Calculated properties

r2SCAN meta-GGA gives D022 VAl$_3$ (I4/mmm) (3 GPa) a volume of 14.1 Å³ per atom.

r2SCAN+rVV10 gives orthorhombic Pd$_2$AuTl$_3$ (Cmmm) a volume of 22.1 Å³ per atom.

DFT (PBEsol) gives tetragonal ScMgIn (I4mm) a volume of 22.1 Å³ per atom.

r2SCAN meta-GGA gives orthorhombic FeSeS (Pca2$_1$) a volume of 14.6 Å³ per atom.

r2SCAN meta-GGA gives Si (I4/mcm) a volume of 22.6 Å³ per atom. Experiment gives Si (Fd-3m) a volume of 20.02 Å³/atom (300 K, diffraction).

PET-OMAD-S (machine-learned potential) predicts that rorisite (CaFCl) has a volume of 16.7 Å³ per atom. Experiment gives it a volume of 17.23 Å³/atom (diffraction).

DFT (PBEsol) predicts that trigonal NaLiSe$_2$ (P3m1) has a volume of 21.9 Å³ per atom.

DFT-LDA predicts that Nowotny–Juza LiZnAs has a volume of 16.3 Å³ per atom.